Calculated properties

r2SCAN meta-GGA predicts that Al$_{3}$Si (Pm-3m) has a V/N of 15 Å^3/atom. r2SCAN meta-GGA predicts that EuNi$_{5}$In (R-3m) has a logarithmic volume derivative of the magnetic moment of 0.67 and a bulk modulus of elasticity of 127 GPa. r2SCAN+rVV10 gives KAg$_{2}$IBr$_{8}$ (P-1) an average partial charge on potassium by Bader partitioning of 0.83 e, an average partial charge on silver by Bader partitioning of 0.65 e, an average partial charge on iodine by Bader partitioning of 0.81 e and an average partial charge on bromine by Bader partitioning of -0.37 e. HSEsol gives CoBiS (Pmn2$_{1}$) a frequency of the lowest Γ-point optical mode (negative values denote imaginary frequencies) of 93.79 cm⁻¹. rev-vdW-DF2 predicts that Ta2SiSeTe (P3m1) (-1% uniaxial strain along [1-100]) has a V/N of 22 Å^3/atom. r2SCAN meta-GGA gives PON (P-6) a ΔH$_{f}$ of -1.1 eV per atom. In the lab, PON (alloy, I-42d) shows a formation enthalpy of -1.284 eV/atom (298 K, high-temperature solution calorimetry in sodium molybdate melt). r2SCAN meta-GGA predicts that Sr$_{2}$Ca$_{3}$Zn$_{4}$ (P2$_{1}$/c) has a Fermi-level density of states of 0.94 per eV per atom. HISS+SOC predicts that CdZn$_{4}$S$_{4}$Se (Imm2) has a calculated min. direct gap of 3.070 eV. r2SCAN meta-GGA gives the (101) facet of Mg$_{4}$Hg$_{2}$CdGa (I4/mcm) a specific surface energy of 0.6 J/m^2. r2SCAN50 predicts that Pb$_{6}$SSe$_{4}$Te (P3m1) has a calculated min. direct gap of 2.573 eV. r2SCAN meta-GGA predicts that TiV5Ga2 (P42/mcm) has a largest atomic magnetic moment of 1.33 μB, a μ$_{0M}$ of 0.00 T, an absolute spin polarisation at the Fermi level of 0.00 % and an energy of the lowest non-ferromagnetic order relative to the ferromagnetic state of -54 meV per magnetic atom. r2SCAN+rVV10 gives C18H24N4O8S2 (P-1) a B/G of 2.42, a longitudinal sound velocity of 4.05 km/s, a transverse sound velocity of 2.09 km/s, a mean acoustic wave velocity of 2.34 km/s, a Debye temperature θ$_{D}$ of 331 K and a minimum lattice thermal conductivity κ$_{min}$ of 1.0 W/m-K. r2SCAN meta-GGA predicts that BeCN$_{2}$ (I-42d) has an electron effective mass for density of states calculations of 1.5 m₀, an effective density of states in the conduction band at 300 K of 4.8e+19 cm⁻³, an energy of the next conduction band above the lowest one of 0.58 eV, a hole effective mass of 1.9 m₀, a density of states effective mass of holes of 6.3 m₀ and a valence band effective density of states N$_{v}$ at 300 K of 4e+20 cm⁻³. r2SCAN meta-GGA gives the V$_{\mathrm{Zn}}$-V$_{\mathrm{Zn}}$ complex in sphalerite ZnTe (remark: the host may rearrange around v_Zn–v_Zn(0); v_Zn–v_Zn can rearrange into a lower defect) a metastable (0/-) acceptor level above the valence band of 0.14 eV. r2SCAN meta-GGA gives Y$_{3}$Mg$_{2}$Cu$_{3}$ (P6$_{3}$/mcm) a distance between the nearest yttrium and copper atoms of 2.81 Å and a shortest Mg–Mg bond length of 2.84 Å. HSE06 hybrid DFT predicts that Ac$_{2}$MgIrO$_{6}$ (P2$_{1}$/c) has a calculated VBM–CBM gap of 1.2 eV. r2SCAN+rVV10 predicts that Ag2CuPdBr6 (P1) has a m$_{e}$* of 9.00 m₀. r2SCAN meta-GGA predicts that La$_{3}$Pd$_{4}$Zn$_{2}$ (C2/m) has an ε″ (interband, 3 eV) of 9.9 and an ε″ (interband, 5 eV) of 6.9. phonons at Γ and the response to a field (r2SCAN+rVV10) gives SnSi$_{2}$S$_{6}$ (C2/c) a static dielectric constant ε$_{s}$ (AMSET input) of 8.8 and an effective polar optical phonon energy ħω_po of 31 meV. r2SCAN meta-GGA gives K$_{2}$Li$_{2}$TiS$_{4}$ (P4$_{2}$/mcm) an unsigned quadrupole coupling constant (QCC) of Li of 0.049 MHz, a highest NQR transition frequency for Li of 0.026 MHz, a titanium electric field gradient (V$_{zz}$) of 0.008 ×10²¹ V/m², an EFG asymmetry (Ti) of 0.00, an unsigned quadrupole coupling constant (QCC) of Ti of 0.049 MHz and a highest NQR transition frequency for Ti of 0.011 MHz. r2SCAN meta-GGA predicts that Pa$_{4}$HfV$_{4}$Si$_{3}$O$_{28}$ (R3) has a ΔH$_{f}$ of -3.1 eV per atom. r2SCAN+rVV10 predicts that TiTaTe$_{4}$ (P-3m1) has an electron occupation of the 3d subshell per titanium atom of 2.8, an occupied Ti 3d band centre relative to E$_{F}$ of -2.39 eV, an electron occupation of the 5d subshell per tantalum atom of 4.1, an occupied Ta 5d band centre relative to E$_{F}$ of -2.90 eV, an electron occupation of the 5s subshell per tellurium atom of 1.8 and an occupied Te 5s band centre relative to E$_{F}$ of -11.50 eV. r2SCAN meta-GGA predicts that Eu$_{7}$Au$_{3}$ (P6$_{3}$mc) has a μ$_{0M}$ of 1.84 T and a DOS spin polarization at E$_{F}$ of 64 %. Ziman's formula (on r2SCAN's electron-phonon coupling, with PBEsol's spin-orbit correction) predicts that Ba$_{2}$Ag$_{2}$Sn (Immm) (spin-orbit: if heavy) has a (1/ρ)(dρ/dT) of the phonon-limited resistivity at 300 K in r2SCAN with any SOC correction of 0.339 % per K. optB88-vdW gives YInOSe2 (P4/nmm) a V/N of 22 Å^3/atom. r2SCAN meta-GGA predicts that BaIrF$_{6}$ (R-3m) has a valence band effective density of states N$_{v}$ at 300 K of 6.2e+20 cm⁻³, a VB1–VB2 splitting in the spin channel of the VBM of 0.01 eV and an energy separation between the spin-up and spin-down valence-band maxima of 0.26 eV. r2SCAN meta-GGA gives CaMnO$_{2}$Cl (C2/m) a ΔH$_{f}$ of -2.6 eV per atom. r2SCAN+rVV10 and r2SCAN predicts that TeSe$_{3}$O (P1) (remark: signs depend on the cell's orientation) has a piezoelectric charge constant (d$_{11}$) of 63.6 pC/N, a piezoelectric charge constant (d$_{12}$) of -6.0 pC/N, a piezoelectric charge constant (d$_{13}$) of -14.5 pC/N, a piezoelectric charge constant (d$_{14}$) of -22.0 pC/N, a piezoelectric charge constant (d$_{15}$) of 11.8 pC/N and a piezoelectric charge constant (d$_{16}$) of -26.5 pC/N. r2SCAN meta-GGA predicts that MgPd$_{2}$Zn$_{5}$ (Pbam) has a magnesium electric field gradient (V$_{zz}$) of 0.82 ×10²¹ V/m², an EFG asymmetry (Mg) of 0.06, an unsigned quadrupole coupling constant (QCC) of Mg of 3.93 MHz, a highest NQR transition frequency for Mg of 1.18 MHz, a palladium electric field gradient (V$_{zz}$) of -0.67 ×10²¹ V/m² and an EFG asymmetry (Pd) of 0.45. r2SCAN meta-GGA gives MgPb5 (P-62m) (remark: without LO-TO splitting) a highest phonon wavenumber at q = 0 (without LO–TO splitting) of 112 cm⁻¹. r2SCAN meta-GGA predicts that ScAg$_{2}$Sn (Pmmn) has a width of the hyperbolic frequency range of 0.00 eV and a mean ε2 over 800–2500 nm (interband only, no Drude term) of 34. HSE06 hybrid DFT gives the point defect Cr$_{\mathrm{W}}$ in gamma-Bi$_{2}$WO$_{6}$ a (0/-) acceptor level above the valence band of 1.52 eV, a (0/-) acceptor level below the conduction band of 1.83 eV, a (-/2-) double acceptor level above the valence band of 1.61 eV, a (-/2-) double acceptor level below the conduction band of 1.74 eV, a (2-/3-) triple acceptor level above the valence band of 1.65 eV and a (2-/3-) triple acceptor level below the conduction band of 1.70 eV.